Ge<sub>2</sub>Se<sub>3</sub> (space group R-3m, rhombohedral) by Boltzmann equation in r2SCAN+D4 => Wigner coherence term as a fraction of the total lattice thermal conductivity at room temperature (r2SCAN, Boltzmann transport) 5.00 %, mean relative phonon linewidth at room temperature (dispersion-corrected r2SCAN) 2.7 %
CuZn2GaS4 (space group I-42m) by Boltzmann equation in r2SCAN+rVV10 => Wigner coherence term as a fraction of the total lattice thermal conductivity at room temperature (r2SCAN, Boltzmann transport) 1.05 %, ratio of maximum to minimum directional lattice thermal conductivity at room temperature from the Boltzmann transport equation with the r2SCAN functional 1.06, lattice thermal conductivity along the least conductive direction at room temperature (BTE, r2SCAN) 17.24 W/mK, mean relative phonon linewidth at room temperature (BTE, r2SCAN) 1.91 %, directionally averaged lattice thermal conductivity κ<sub>L</sub> at room temperature from the r2SCAN phonon BTE 17.59 W/mK
beta-GaSe by Boltzmann equation in r2SCAN+rVV10 => Wigner coherence term as a fraction of the total lattice thermal conductivity at room temperature (r2SCAN, Boltzmann transport) 0.22 %, ratio of maximum to minimum directional lattice thermal conductivity at room temperature from the Boltzmann transport equation with the r2SCAN functional 14.14, lattice thermal conductivity along the least conductive direction at room temperature (BTE, r2SCAN) 1.89 W/mK, mean relative phonon linewidth at room temperature (BTE, r2SCAN) 0.70 %, directionally averaged lattice thermal conductivity κ<sub>L</sub> at room temperature from the r2SCAN phonon BTE 18.42 W/mK; vs experimental value: GaSe (P-6m2): thermal conductivity 16.2 W/(m K) (single crystal, in the basal plane, 300 K, read from curves of Guseinov & Rasulov 1966)
In<sub>5</sub>As<sub>3</sub>S<sub>3</sub> (space group Pmm2, orthorhombic) by Boltzmann equation in r2SCAN => Wigner coherence term as a fraction of the total lattice thermal conductivity at room temperature (r2SCAN, Boltzmann transport) 1.61 %, ratio of maximum to minimum directional lattice thermal conductivity at room temperature from the Boltzmann transport equation with the r2SCAN functional 2.69, lattice thermal conductivity along the least conductive direction at room temperature (BTE, r2SCAN) 2.76 W/mK, mean relative phonon linewidth at room temperature (BTE, r2SCAN) 1.72 %, isotropic average of the lattice thermal conductivity at room temperature at the r2SCAN level 5 W/mK
SnSbTe<sub>3</sub> (space group P2<sub>1</sub>/m, monoclinic) by Boltzmann equation in r2SCAN+rVV10 => Wigner coherence term as a fraction of the total lattice thermal conductivity at room temperature (r2SCAN, Boltzmann transport) 6.78 %, mean relative phonon linewidth at room temperature (BTE, r2SCAN) 2.04 %
SnBeAg<sub>2</sub>Se<sub>4</sub> (space group I-42m, tetragonal) by Boltzmann equation in r2SCAN => Wigner coherence term as a fraction of the total lattice thermal conductivity at room temperature (r2SCAN, Boltzmann transport) 12.75 %, ratio of maximum to minimum directional lattice thermal conductivity at room temperature from the Boltzmann transport equation with the r2SCAN functional 1.42, lattice thermal conductivity along the least conductive direction at room temperature (BTE, r2SCAN) 0.83 W/mK, mean relative phonon linewidth at room temperature (BTE, r2SCAN) 5.37 %, isotropic average of the lattice thermal conductivity at room temperature at the r2SCAN level 1.07 W/mK
NiAs-type MgPo (space group P63/mmc) by Boltzmann equation in r2SCAN+rVV10 => Wigner coherence term as a fraction of the total lattice thermal conductivity at room temperature (r2SCAN, Boltzmann transport) 5.62 %, ratio of maximum to minimum directional lattice thermal conductivity at room temperature from the Boltzmann transport equation with the r2SCAN functional 1.56, lattice thermal conductivity along the least conductive direction at room temperature (BTE, r2SCAN) 1.83 W/mK, mean relative phonon linewidth at room temperature (BTE, r2SCAN) 6.75 %, directionally averaged lattice thermal conductivity κ<sub>L</sub> at room temperature from the r2SCAN phonon BTE 2.18 W/mK